Computed values

α-titanium (P6_3/mmc) | EAM (force field) | shear modulus (VRH average): 37.82 GPa | Young's modulus (Voigt–Reuss–Hill average): 101.4 GPa | elastic stiffness c11: 149.5 GPa | elastic stiffness c12: 88.72 GPa | elastic stiffness c13: 68.72 GPa | elastic stiffness c33: 202.5 GPa; vs observed: shear modulus = 45 GPa (polycrystal, 298 K, commercial purity, grade 1, typical, torsion), Young's modulus = 107 GPa (α (hcp), 298 K), C11 = 160 GPa (single crystal), C12 = 92 GPa (hcp, single crystal, 298 K), C13 = 69 GPa (hcp), C33 = 180.7 GPa (single crystal, 300 K)
L21 VFe2Ga | LDA (remark: doubtful: the average over energy may be far from the value at the Fermi level itself, and can even change the other way) | density of states within about 0.2 eV of the Fermi energy: 0.164 states/eV per atom